Calculated properties

Task: estimate the r²SCAN+U result for CoFe<sub>2</sub>In<sub>3</sub>AlO<sub>10</sub> (R3m, #160).
Answer: Young's modulus 187 GPa

Task: estimate the HSE06 result for Rb<sub>2</sub>CrCl<sub>3</sub>F (Immm, #71).
Answer: sizes of the largest moments within atomic spheres (Cr) 3.14 μB

Q: What does r²SCAN with spin–orbit coupling give for holes in RbSc(SeO<sub>3</sub>)<sub>2</sub> (P6<sub>3</sub>mc, #186)?
A: The Seebeck coefficient at 600 K (doping 1e+18 per cm³) is 748 μV/K, the Seebeck coefficient at 600 K (doping 1e+19 per cm³) is 550 μV/K, the Seebeck coefficient at 600 K (doping 1e+20 per cm³) is 352 μV/K and the Seebeck coefficient at 600 K (doping 1e+21 per cm³) is 157 μV/K.

When Cr2S3 (R-3) is measured, the highest zone-centre phonon is 363.5 cm⁻¹ (powder, Raman).
Task: estimate the r2SCAN result for trigonal Cr<sub>2</sub>S<sub>3</sub> (remark: without LO-TO splitting).
Answer: highest zone-center phonon 389 cm⁻¹

Task: estimate the derived from HSE06, and from the study of self-trapping (r²SCAN, with the carrier's self-interaction removed), with any spin-orbit correction result for Sr2MgTeO6 (C2/m).
Answer: calculated band gap, with any spin-orbit shift, less the depth of the self-trapped electron's level 2.71 eV

Q: What does HSE06 give for a defect pair of a substitutional chlorine impurity at the tellurium site and a substitutional nitrogen impurity at the tellurium site in cubic ZnTe?
A: The binding energy (positive if they attract) (Cl_Te(+1) + N_Te(-1) → Cl_Te–N_Te(0)) is 0.54 eV.

Task: estimate the r²SCAN with HSE06 band edges result for hydrogen in an interstitial position in cubic ZrOS.
Answer: transition level above valence band (+1/-1) 2.76 eV and transition level below conduction band (+1/-1) 0.78 eV

Experimentally, Pr2(C2O4)3·6H2O (P-1) has a volume of 10.44 Å³/atom (273 K, diffraction).
Q: What does r²SCAN+rVV10 give for Pr<sub>2</sub>(C<sub>2</sub>O<sub>4</sub>)<sub>3</sub>·6H<sub>2</sub>O (P-1, #2)?
A: The volume is 10 Å³ per atom.

Task: estimate the r2SCAN result for ZrTa<sub>2</sub>N (P4/nmm, #129) (remark: without LO-TO splitting).
Answer: highest zone-center phonon 551 cm⁻¹

Q: What does r2SCAN give for CrMnFe (P-3m1, #164)?
A: The resistivity times mean free path along worst axis is 16.6 ×10⁻¹⁶ Ω m².

Q: What does r2SCAN give for Ta<sub>2</sub>AuC (P6<sub>3</sub>/mmc, #194)?
A: The states at the Fermi level per eV per atom of its element (Ta 5d) is 0.70, the states at the Fermi level per eV per atom of its element (Au 5d) is 0.16 and the states at the Fermi level per eV per atom of its element (C 2p) is 0.085.

Task: estimate the r²SCAN+rVV10 result for amorphous (SiO<sub>2</sub>)<sub>0.682</sub>(Al<sub>2</sub>O<sub>3</sub>)<sub>0.176</sub>(ZrO<sub>2</sub>)<sub>0.141</sub> (remark: a learned potential made the glass).
Answer: density 2.67 g/cm³

Task: estimate the r2SCAN result for FeCoPd<sub>6</sub> (P4/mmm, #123).
Answer: elastic constant C13 151.9 GPa, elastic constant C33 240.3 GPa, elastic constant C44 89.02 GPa, largest spin moment on one atom 3.590 μB, orbital moment of the most magnetic element 0.053 μB and Poisson's ratio (Hill average) 0.340

Q: What does r2SCAN give for MgVSn<sub>4</sub> (I4/mcm, #140)?
A: The site moments (V) is 2.33 μB.

Q: What does r²SCAN+rVV10 give for Fe2Au5As3 (Fmmm)?
A: The formation energy is 0.2 eV per atom.

Q: What does r2SCAN give for AlCl3 (Cmcm)?
A: The bulk modulus is 41 GPa.

Q: What does r2SCAN give for CaLa2Te3 (P-3m1)?
A: The density of states within about 0.2 eV of the Fermi level is 0.453 states/eV per atom.

Q: What does r2SCAN give for Zn<sub>2</sub>PtO<sub>4</sub> (Cmmm, #65)?
A: The static dielectric constant is 14.

Q: What does HSE06 give for Co on Nb's site in BaNb2O6 (Pbam)?
A: The transition level above valence band (+2/+1) is 0.09 eV, the transition level below conduction band (+2/+1) is 3.99 eV, the transition level above valence band (+1/-1) is 1.03 eV, the transition level below conduction band (+1/-1) is 3.05 eV, the transition level above valence band (-1/-2) is 1.25 eV and the transition level below conduction band (-1/-2) is 2.83 eV.

Q: What does r²SCAN+rVV10 with HSE06 band edges give for Pm-3m ScF3(110) on R3m BaTiO3(11-20)?
A: The valence offset (film less substrate) is -3.20 eV and the conduction offset (film less substrate) is 1.93 eV.

Q: What does r2SCAN give for MgZr<sub>2</sub>In (I4/mmm, #139)?
A: The wavelength (dip in reflectance) is 580 nm and the reflectance (dip in reflectance) is 47 %.

Q: What does r²SCAN+rVV10 with HSE06 band edges give for a silicon interstitial in GeSiS<sub>3</sub> (P2<sub>1</sub>/c, #14) (at the chemical potential limit most favorable to the defect)?
A: The formation energy with Fermi level at valence band top (charge -2) is 7.54 eV.

Task: estimate the HSE06 result for V<sub>3</sub>CN<sub>2</sub> (Ima2, #46) (constrained to the Ta<sub>3</sub>CN<sub>2</sub> lattice).
Answer: density of states within about 0.4 eV of the Fermi level 0.216 states/eV per atom

Q: What does HSE06 give for a defect pair of a vacancy on the silicon sublattice and oxygen in an interstitial position in beta-Si<sub>3</sub>N<sub>4</sub> (remark: the host may rearrange around v_Si–O_i(-6); v_Si–O_i(-6) may not be converged; v_Si–O_i can rearrange into a lower defect; v_Si(-4) may not be converged; v_Si can rearrange into a lower defect; the host may rearrange around O_i(-2))?
A: The binding energy (positive if they attract) (Fermi level at the conduction band's bottom) is -1.89 eV.

Task: estimate the LDA result for Ba2SrTl2AsP3 (Cm) (remark: doubtful: it includes the strain energy of another functional's geometry).
Answer: formation energy -0.7 eV per atom

Task: estimate the PBEsol result for MgPtNiIn (F-43m, #216) (at 6 GPa).
Answer: volume 15 Å³ per atom

Q: What does r²SCAN with spin–orbit coupling give for Ba8P5I (I-4)?
A: The valence spin splitting is 0.00 meV, the valence spin splitting coefficient α is 0.08 eV Å and the conduction spin splitting is 0.00 meV.

Q: What does r2SCAN give for HfCoRuSn (F-43m)?
A: The magnetic moment is 0.0 μB per atom.

Task: estimate the r2SCAN result for Fe3Ni3Pt2 (Pmmm).
Answer: states at the Fermi level per eV per atom of its element (Fe 3d) 0.41, states at the Fermi level per eV per atom of its element (Ni 3d) 0.61 and states at the Fermi level per eV per atom of its element (Pt 5d) 0.19

Experimentally, Ca3GeO (Pm-3m) has a volume of 21.14 Å³/atom (diffraction).
Task: estimate the r²SCANh result for cubic antiperovskite Ca3GeO (Pm-3m).
Answer: volume 21 Å³ per atom

Task: estimate the r²SCAN+rVV10 result for Pnnm CaCl2(110) on P4/nmm CaHBr(001).
Answer: work of separation 0.249 J/m², shortest distance across 3.08 Å and interface dipole 0.156 eV

Q: What does r2SCAN give for Zr<sub>3</sub>Pd<sub>4</sub>Bi<sub>4</sub> (I-42m, #121) (at a temperature of 300 K)?
A: The lattice thermal conductivity (a) is 6.3 W/(m K), the lattice thermal conductivity (b) is 6.3 W/(m K) and the lattice thermal conductivity (c) is 6.2 W/(m K).